Simulation summary

- Y4N2S3 (space group C2/m), at 600 K: r2SCAN cutoff frequency for 50% of the phonon heat transport 70 cm-1, cutoff frequency for 90% of the phonon heat transport 170 cm-1
- Ba6Rh2Pd (space group P-31m): r2SCAN volume scaling exponent of the magnetic moment -0.38, hydrostatic bulk modulus 21.0 GPa
- P213 PtAl(100) on I-42d AgInS2(110): r2SCAN+rVV10 shortest nearest-neighbour distance across the interface 2.29 Å, interfacial dipole -0.751 eV
- Fm-3m Al(111) on R-3c Ti2O3(0001), fit 3: r2SCAN+rVV10 shortest nearest-neighbour distance across the interface 2.86 Å
- La$_{3}$AlO (space group Pm$\bar{3}$m), shear strain of +2.25% between the [110] and [001] directions: r2SCAN room-temperature resistivity 23.4 μΩ·cm
- RbAs$_{2}$Cl$_{8}$ (space group C2/m): r2SCAN+rVV10 energy above the ground-state hull 104 meV per atom, cohesive energy E$_{c}$ 2.61 eV atom⁻¹, D$_{calc}$ 2.62 g/cc
- Hf$_{2}$PdPt$_{3}$ (space group Pmc2$_{1}$): r2SCAN avg. Bader vol. (Hf) 12.0 Å³, avg. Bader vol. (Pd) 17.1 Å³, avg. Bader vol. (Pt) 19.9 Å³
- hexagonal WS$_{2}$ (0001)/rhombohedral MgTiO$_{3}$ (0001) heterojunction: r2SCAN+rVV10 with HSE06 band edges barrier height for holes going from WS$_{2}$ to MgTiO$_{3}$ 0.963 eV, barrier height for electrons going from MgTiO$_{3}$ to WS$_{2}$ -2.80 eV
- Sc$_{2}$Ni$_{2}$Zn$_{3}$ (space group C2/m): r2SCAN number of electrons in occupied 3d states per Sc atom 2.1, barycentre of the filled part of the Sc 3d band referenced to the Fermi energy -2.02 eV, number of electrons in occupied 3d states per Ni atom 9.0, barycentre of the filled part of the Ni 3d band referenced to the Fermi energy -2.04 eV, number of electrons in occupied 3d states per Zn atom 9.9, barycentre of the filled part of the Zn 3d band referenced to the Fermi energy -7.41 eV
- cubic CdSe (space group F$\bar{4}$3m), +1.6% equibiaxial strain in (110): SCAN V/N 28.9 Å3/atom [experiment: unstrained CdSe (P63mc): volume 28.05 Å³/atom (diffraction)]
- MgIr$_{4}$B$_{4}$ (space group P4$_{2}$/nmc): r2SCAN electric field gradient V$_{zz}$ at Mg -2.65 ×10²¹ V/m², EFG asymmetry parameter η at the Mg site 0.00, abs(C$_{Q}$) for Mg 12.7 MHz, highest ν$_{NQR}$(Mg) 3.82 MHz, electric field gradient V$_{zz}$ at B 0.63 ×10²¹ V/m²
- La$_{3}$ScSn$_{12}$ (space group P4/mmm), neutral Sn vacancy (V$_\text{Sn}$) (site 1 of 5), 32 atoms per supercell: r2SCAN N(E) within ~0.4 eV of E$_{F}$ 0.525 states/eV per atom
- CrPt$_{5}$P (space group P4/mmm), Co substitutional on Cr (Co$_\text{Cr}$), site fraction 1/4: PBEsol N(E) within ~0.4 eV of E$_{F}$ 0.776 states/eV per atom, near-E$_{F}$ spin polarization 34.58 %, cell spin magnetic moment 12.13 μB, largest on-site spin moment 2.993 μB
- Li$_{2}$Ti$_{2}$O$_{5}$ (space group Ccc2): HSE06 theoretical band gap 5.73 eV
- 3R-MoSe$_{2}$: r2SCAN+rVV10 (remark: without LO-TO splitting) highest-frequency Γ mode without LO–TO splitting 352 cm-1 [experiment: MoSe2 (monolayer, P63/mmc): highest zone-centre phonon 355.1 cm⁻¹ (monolayer, 4 K, near-resonant Raman)]
- VW$_{2}$B$_{4}$ (space group Immm): r2SCAN real permittivity ε′ at 633 nm -9.1, imaginary part of the dielectric constant at a wavelength of 633 nm 19
- Ba2Au4In3Ga (space group P-4m2): r2SCAN mean Bader charge on barium atoms 1.33 e, mean Bader charge on gold atoms -1.03 e, mean Bader charge on indium atoms 0.41 e, mean Bader charge on gallium atoms 0.22 e
- YScZn (space group P4/nmm): r2SCAN magnetization M 0.00 Bohr magnetons per atom
- CoScF$_{5}$ (space group C2/c): r2SCAN+U shortest Co–F distance 1.95 Å, shortest Sc–F distance 1.98 Å
- Sc$_{2}$SbSe (101) surface (space group Pmmn): r2SCAN γ$_{surf}$ 0.86 J/m^2
- LaMgZn17 (space group R3m): r2SCAN ε$_{2}$ at 0.5 eV excluding the intraband (Drude) term 169, ε$_{2}$ at 0.75 eV excluding the intraband (Drude) term 104, ε$_{2}$ at 1 eV excluding the intraband (Drude) term 62, ε$_{2}$ at 1.25 eV excluding the intraband (Drude) term 51, ε$_{2}$ at 1.5 eV excluding the intraband (Drude) term 48, ε$_{2}$ at 2 eV excluding the intraband (Drude) term 38
- SrCdSnGeO$_{6}$ (space group R3): HSE06 magnetization M 0.00 Bohr magnetons per atom
- AgCuCdGeSe4 (space group I-4): r2SCAN+rVV10 splitting of the top two valence bands 0.00 eV
- K$_{2}$ScPaTe$_{4}$ (space group P2/m): r2SCAN+rVV10 magnetization M 0.00 Bohr magnetons per atom
- Mg$_{10}$Ag$_{3}$Ga$_{3}$ (space group P$\bar{6}$2m): r2SCAN mean Bader charge on magnesium atoms 1.47 e, mean Bader charge on silver atoms -2.46 e, mean Bader charge on gallium atoms -2.44 e
- CrCo$_{2}$Pt (space group P4/mmm): r2SCAN + SOC orbital moment of Cr for c-axis magnetisation 0.023 μB, orbital moment of Co for c-axis magnetisation 0.081 μB, orbital moment of Pt for c-axis magnetisation 0.056 μB, orbital moment μ$_{L}$ of Cr for spins parallel to the a axis 0.007 μB, orbital moment μ$_{L}$ of Pt for spins parallel to the a axis 0.040 μB
- Rb2ClBr (space group P4/mmm): HSE06 V/N 39.8 Å3/atom
- InSbS$_{3}$ (space group C2/m), +1% equibiaxial strain in (100): HSE06+D3(BJ) min. optical phonon freq. at Γ (imag. as negative) -36.91 cm-1
- KEuHgBi (space group F$\bar{4}$3m): r2SCAN + SOC spin magnetization 0.64 T
- La3ZnAlS7 (space group P6_3, #173), In-for-Zn substitution (In(Zn)), in the growth limit that most favours this defect: r2SCAN with HSE06 band edges (remark: further charges may be stable) energy of formation for net charge +1 with the electron chemical potential at the VBM -1.12 eV, energy of formation for net charge 0 with the electron chemical potential at the VBM 1.11 eV, energy of formation for net charge -1 with the electron chemical potential at the VBM 3.43 eV
- C12H17PS (space group P1): HSE06 theoretical band gap 4.41 eV
- MoF$_{3}$ (space group R$\bar{3}$c): HSE06 high-frequency dielectric constant ε$_{∞}$ 2.66, real part of the refractive index 1.63, double refraction 0.044, reflectance in the transparent region below the gap 0.058, electronic polarizability 4.83 Å³ per formula unit